compound, space group, system, theory, remark, result, measured
VH2P3O10, No. 14, -, r2SCAN+U, -, m_h* (∥ b) 12 m_e; hole effective mass at 7° from the c axis 14 m_e; m* of holes at 7° from the normal to (100) 37 m_e, -
laihunite (Fe3Si2O8), -, -, r2SCAN+U, -, atomic volume 11 Å^3/atom, -
Ca2Rb2AsSb, No. 99, -, M06, -, calculated lowest direct bandgap 2.663 eV, -
AgCsPSe3, No. 14, -, r2SCAN+rVV10, -, mean Cs Bader volume 37.7 Å3; mean Ag Bader volume 23.5 Å3; mean P Bader volume 14.7 Å3; mean Se Bader volume 33.6 Å3, -
BeSnSb2, I-42d, -, HSEsol, -, formation energy from the elements 0.0 eV per atom, -
B2 CoTi, No. 221, -, r2SCAN meta-GGA, without LO-TO splitting, highest Γ-point phonon frequency 243 cm⁻¹, -
β-Ga2O3, C2/m, -, PBE+D3, -, atomic volume 11 Å^3/atom, "volume = 10.44 Å³/atom (273 K, diffraction)"
Np3CeRb4S8, No. 166, -, r2SCAN+rVV10, -, formation energy relative to the convex hull 0.0 meV atom⁻¹; cohesive energy E_c 4.92 eV per atom; volumetric mass density 5.21 g/cc; ΔE_f with SOC -1.911 eV per atom, -
Pt9IrRh2, No. 123, -, r2SCAN meta-GGA, -, per-atom electron population of the occupied Rh(4d) states 8.2; E_F-referenced center of mass of the occupied Rh 4d partial DOS -2.61 eV; per-atom electron population of the occupied Ir(5d) states 7.9; E_F-referenced center of mass of the occupied Ir 5d partial DOS -3.19 eV; per-atom electron population of the occupied Pt(5d) states 8.9; E_F-referenced center of mass of the occupied Pt 5d partial DOS -3.70 eV, -
MnSrSbF, No. 129, "(101) slab, outermost layer Sr, subsurface MnF, from the bulk band edges", HSE06 hybrid DFT, -, valence band maximum below the vacuum level 3.1 eV, -
V2LaSrKO8, No. 160, -, G0W0 with spin-orbit coupling, -, calculated VBM–CBM gap 5.6 eV, -
CdIrLiH6, No. 216, -, r2SCAN meta-GGA, -, electric field gradient (EFG) V_zz at lithium nuclei 0.00 ×10²¹ V/m²; electric field gradient (EFG) V_zz at iridium nuclei 0.00 ×10²¹ V/m²; electric field gradient (EFG) V_zz at cadmium nuclei 0.00 ×10²¹ V/m²; electric field gradient (EFG) V_zz at hydrogen nuclei 1.23 ×10²¹ V/m²; EFG asymmetry parameter η at the H site 0.09; magnitude of the H quadrupole coupling constant 0.085 MHz, -
AlZn2CuS4, No. 121, vacancy on the Al sublattice, r2SCAN with HSE06 band edges, -, ε(2-/3-) − E_v 2.07 eV; E_c − ε(2-/3-) 1.02 eV, -
Cu3FeGaRh3O9, P3m1, -, r2SCAN+U+rVV10, -, K_0 199 GPa, -
Zn4AuCa5, No. 123, -, r2SCAN meta-GGA, -, mean Ca Bader volume 15.1 Å3; mean Au Bader volume 34.9 Å3; mean Zn Bader volume 32.9 Å3, -
BeB2C2, No. 59, -, HSE06 hybrid DFT, -, atomic volume 8 Å^3/atom, -